When Mo$_{3}$SeCl$_{7}$ (P3m1, No. 156) is calculated with r2SCAN+U+rVV10, the effective hole mass parallel to the ab plane is 14 m0 and the hole mass parallel to the c-axis is 7.0 m0.
When C$_{10}$H$_{12}$N$_{6}$O$_{4}$S$_{2}$ (P$\bar{1}$, No. 2) is calculated with r2SCAN+rVV10, the effective hole mass m$_{h}$ parallel to [1$\bar{1}$0] is 25 m0.
We ran r2SCAN+rVV10 on molybdenum disulphide (P6$_{3}$/mmc, No. 194) and found that its effective hole mass parallel to the ab plane is 1.2 m0 and its hole mass parallel to the c-axis is 0.73 m0. Experiment gives MoS2 (P63/mmc) a hole mass of 0.8 m_e (2H, in the basal plane, 20 K, ARPES).
We ran r²SCAN on V$_{2}$Li$_{2}$O$_{5}$F$_{2}$ (Cc, No. 9) and found that its hole effective mass at 13° from the c axis is 1.5 m0, its hole effective mass at 13 degrees from the direction perpendicular to the bc plane is 3.8 m0 and its m*$_{h}$,b is 15 m0.